orthorhombic Y4AsP2 (Cmcm) was studied in r2SCAN meta-GGA, where its net magnetization equals 0.00 μ_B/atom.
Within r2SCAN meta-GGA, the orthorhombic ordered Mg0.5Zn0.5O (110) surface (Pna2_1) (ZnO termination above MgO, from the bulk band edges) is found to have a surface electron affinity (EA) of 3.36 eV.
Within SevenNet-l3i5+D3(BJ) (machine-learned potential), rhombohedral HgNiF6 (R-3) is found to have a modulus of rigidity (Hill average) of 14.72 GPa, an E_Hill of 38.51 GPa, an elastic stiffness constant C11 of 50.46 GPa, an elastic stiffness constant C12 of 16.75 GPa, an elastic stiffness constant C13 of 27.14 GPa and an elastic stiffness constant C33 of 64.15 GPa.
monoclinic CuAgS4 (P2/c) was studied in r2SCAN meta-GGA, where its C11 equals 87.1 GPa, its C12 equals 34.1 GPa, its C13 equals 41.6 GPa, its C22 equals 44.7 GPa, its C23 equals 32.5 GPa and its C33 equals 88.4 GPa.
Within an estimate of Ce³⁺'s light (r²SCAN+U ΔSCF and a learned potential's force constants, scaled to measurement), monoclinic Al3YO6 (C2/c) is found to have an estimated Ce³⁺ 5d→4f emission energy of 3.07 eV.
rhombohedral Re2MgSr4O12 (R-3m) was studied in r2SCAN meta-GGA, where its computed direct gap Eg,dir with spin-orbit coupling included equals 2.27 eV.
orthorhombic V2CaB6 (Immm) was studied in r2SCAN meta-GGA, where its C44 equals 179 GPa, its C55 equals 208 GPa and its C66 equals 194 GPa.
Within r2SCAN meta-GGA, the tetragonal Tc2SmSi2 (112) surface (I4/mmm) is found to have a work function Φ of 4.19 eV.